## delafossite CuAlO2 in R-3m, #166
DFT-r2SCAN results
r2SCAN-calculated ε_inf: 5.25
experiment: electronic permittivity 5.1 (single crystal, in the basal plane, fit to refractive-index dispersion from interference fringes)

## TlPS4 in I-4, #82
DFT-r2SCAN results
r2SCAN-calculated ε_inf: 6.65

## KYZnTe3 in Cmcm
DFT-r2SCAN results
r2SCAN-calculated ε_inf: 6.37

## Sr2Mg3Se5 in P2/m
DFT-r2SCAN results
r2SCAN-calculated ε_inf: 4.48

## YPO4 in Cmcm, #63
DFT-r2SCAN results
r2SCAN-calculated ε_inf: 2.90